Calculations on C14H14MoO6 in P-1 with r2SCAN+rVV10 yield a theoretical band gap of 2.63 eV.
With HSE06 hybrid DFT, we obtain for Ca2Ti6O11N2 in Cm a theoretical band gap of 2.95 eV.
Calculations on ordered Ga0.5Al0.5N in R-3m (under +1.5% shear between [0001] and [1-100]) with HSE06 hybrid DFT yield a theoretical band gap of 3.63 eV.
Calculations on Sr3Mn2VO9 in P2/c with HSE06 hybrid DFT yield a theoretical band gap of 1.27 eV.
With r2SCAN+rVV10, we obtain for PbCd3Se3Te in Pmm2 a theoretical band gap of 1.60 eV.
Calculations on calcium zinc oxysulfide in P63mc with HSE06 hybrid DFT yield a theoretical band gap of 4.04 eV. When it is measured, the band gap is 3.7 eV (experimental value quoted from Sambrook et al. 2007).
With HSE06 hybrid DFT, we obtain for AgMn6(P3O10)(P2O7)2 in P21/m a theoretical band gap of 3.69 eV.
Calculations on CdI2-type palladium ditelluride with HSE06+D3 yield a theoretical band gap of 0.00 eV. Measurements on it find a band gap of 0 eV (a metal, no gap).
Calculations on Ba2WCuO6 in I4/mmm (+2% isotropic strain within the (001) plane) with HSE06 hybrid DFT yield a theoretical band gap of 2.72 eV.
With r2SCAN meta-GGA, we obtain for MgAu6Sb in P4/mmm a theoretical band gap of 0.00 eV.
With r2SCAN+U, we obtain for Ag3NiPd3O8 in C2/m a theoretical band gap of 0.00 eV.
Calculations on C7H6NNaO3S2 in P212121 with HSE06 hybrid DFT yield a theoretical band gap of 3.50 eV.
Calculations on TiZn2 in P-3m1 with HSE06 hybrid DFT yield a theoretical band gap of 0.00 eV.
Calculations on YSc5WO12 in P1 (-2% biaxial strain in the (001) plane) with DFT-LDA yield a theoretical band gap of 3.21 eV.
Calculations on Li7Cu2N3 in R-3m with HSE06 hybrid DFT yield a theoretical band gap of 1.08 eV.
With HSE12s, we obtain for LaPt3Al2 in P6/mmm (under +2.25% shear between [0001] and [11-20]) a theoretical band gap of 0.00 eV.
With HSE06 hybrid DFT, we obtain for CsTbCdSe3 in Cmcm (remark: 4f levels left out) a theoretical band gap of 3.06 eV. Experiment gives CsTbCdSe3 (Cmcm) a band gap of 2.6 eV (single crystal, (001) face).
With PBEsol+DMFT, we obtain for Zr3IrCo2 in P-3m1 a theoretical band gap of 0.00 eV.
With r2SCAN meta-GGA, we obtain for Mg3Ag2Ga9 (100) in C2/m (t_film = 12.0 Å) a theoretical band gap of 0.00 eV.
Calculations on aluminum niobate in Cmmm (under biaxial strain of +2% in the (100) plane, other dimensions fixed) with r2SCAN meta-GGA yield a theoretical band gap of 1.95 eV.
Calculations on Ca2SiSe2S2 in Cc with HSE06 hybrid DFT yield a theoretical band gap of 3.80 eV.
Calculations on Li2La4Pd3Pt3 in I4/mmm with HSEsol yield a theoretical band gap of 0.00 eV.
With r2SCAN meta-GGA, we obtain for KAg2Be2F7 in R32 a theoretical band gap of 2.86 eV.
With HSE06 hybrid DFT, we obtain for iridium monoboride in Cmcm (under biaxial strain of +3% in the (010) plane, other dimensions fixed) a theoretical band gap of 0.00 eV.
With DFT (PBEsol), we obtain for TiTaHfRu3 in P3m1 (constrained to the TiTaNbRu3 lattice) a theoretical band gap of 0.00 eV.
Calculations on Ga4SiO8 in C2/m (+4.5% isotropic strain within the (001) plane) with HSE06 hybrid DFT yield a theoretical band gap of 3.89 eV.
With PBE0-1/3+SOC, we obtain for HfTi2Pt4Bi4 in I-42m (on the lattice of HfTi2Pt4Sb4) a theoretical band gap of 2.01 eV.
With HISS, we obtain for a (110)-oriented film of iron monosilicide (about 14 Å thick, with ruthenium in place of the outermost iron) a theoretical band gap of 0.00 eV.
With HSE06 hybrid DFT, we obtain for ordered Sn0.5Ge0.5InP2 in Fmm2 (+1.5% isotropic strain within the (001) plane) a theoretical band gap of 0.00 eV.
Calculations on CTiV in P-3m1 (2:2 superlattice) with HSE06 hybrid DFT yield a theoretical band gap of 0.00 eV.
With HSE06 hybrid DFT, we obtain for WTiSn2S8 in C2/m a theoretical band gap of 0.00 eV.
With HSE06 hybrid DFT, we obtain for KNaLiBr3 in P21/m a theoretical band gap of 5.54 eV.